Fe2Pt3 (space group Fdd2, #43); DFT (r2SCAN); average volume per atom: 14 Å^3/atom
Sc6P2O (space group P21/c); DFT (r2SCAN); 46 component of the elastic stiffness tensor in Voigt notation: -1.2 GPa
B2MgN4Si (space group I-42m, #121); DFT (LDA); average volume per atom: 8 Å^3/atom
In2O3 (space group Pbcn), +1.5% uniaxial strain along [010]; DFT (r2SCAN) (remark: without LO-TO splitting); ω_max(Γ): 615 cm-1 [experimental value: unstrained In2O3 (cubic bixbyite, Ia-3): highest zone-centre phonon 628 cm⁻¹ (powder, 300 K, Raman scattering)]
HfNiP (space group P-6m2, #187), under biaxial strain of +1.2% in the (0001) plane; DFT (r2SCAN); average volume per atom: 15 Å^3/atom
cubic GeTe(100)/InP(100) stack, lattice match 2; r2SCAN+rVV10; smallest cross-interface atomic separation: 2.38 Å; interfacial dipole energy: -1.56 eV
SrI2·6H2O (space group P321), gap: G0W0; the Bethe-Salpeter equation (on r2SCAN's bands); S_1 exciton binding energy (BSE): 0.669 eV; first bright exciton energy above S_1: 0.000 meV; splitting between the lowest singlet and the first non-dark singlet: 0.000 meV; total oscillator strength of the first bright excitonic transition: 0.82 per nm³; lowest bright exciton oscillator strength for optimally polarised light: 2.5 per nm³; exciton singlet–triplet splitting: 81.9 meV
CsPuSe3Tl (space group P21/m, #11); hybrid DFT (HSE06); calculated band gap: 0.9 eV
GeS3Sr (space group C2/m, #12); r2SCAN+rVV10 and r2SCAN; hole Fröhlich parameter α_h: 2.37; hole polaron stabilization energy: 68 meV; polaron effective mass m_p* (holes): 1.5 m_0; effective longitudinal optical phonon frequency: 28 meV
HgIn3K (space group I4mm, #107); DFT (r2SCAN); 5d-projected local density of states at the Fermi level per eV per mercury atom: 0.023; 5s-projected local density of states at the Fermi level per eV per indium atom: 0.077; 5p-projected local density of states at the Fermi level per eV per indium atom: 0.55
Ti8IrSi2 (space group C2/m); DFT (r2SCAN); unscreened free-electron (Drude) plasma energy: 2.09 eV; smallest principal Drude plasma energy ħω_p: 1.89 eV; energy of the lowest-lying plasmon: 17.45 eV; solar absorptance α_s (opaque): 42 %; T_lum (film thickness 10 nm): 22 %; spectral width of the hyperbolic regime: 0.00 eV
ordered BaSe0.8S0.2 (space group Immm, #71), selenium vacancy, 4j, frac. coords. 0.5 0 0.3; hybrid DFT (HSE06) (remark: further charges may be stable); charge-state transition level (2+/1+) referenced to the VBM: 1.72 eV; charge-state transition level (2+/1+) under the CBM: 1.12 eV; charge-state transition level (1+/0) referenced to the VBM: 2.78 eV; charge-state transition level (1+/0) under the CBM: 0.06 eV
CrB-type BNi; optB86b-vdW; lattice constant a: 2.938 Å; b: 7.340 Å; lattice constant c: 2.976 Å [experimental value: a = 2.925, b = 7.396, c = 2.966 Å (diffraction, on the paper's own axes)]
Br6IrMn (space group P-31m, #162); r2SCAN+U+rVV10; unscreened free-electron (Drude) plasma energy: 1.37 eV; smallest principal Drude plasma energy ħω_p: 1.00 eV; energy of the lowest-lying plasmon: 1.07 eV; energy width of the transparent range above the plasmon: 0.47 eV; solar absorptance α_s (opaque): 84 %; T_lum (film thickness 10 nm): 90 %
Au4Ba3In4 (space group I-43m, #217); DFT (r2SCAN); interband ε_2 at 0.5 eV: 55; interband ε_2 at 0.75 eV: 56; interband ε_2 at 1 eV: 29; interband ε_2 at 1.25 eV: 17; interband ε_2 at 1.5 eV: 14; interband ε_2 at 2 eV: 15
C16H16ClNO2S (space group P-1); r2SCAN+rVV10 shifted to the HSE06 gap; long-wavelength refractive index: 1.82; high-frequency dielectric constant: 3.30; real refractive index (589 nm): 1.88; birefringence Δn at long wavelengths: 0.328; birefringence (λ = 589 nm): 0.406; Abbe number (ν_d): 16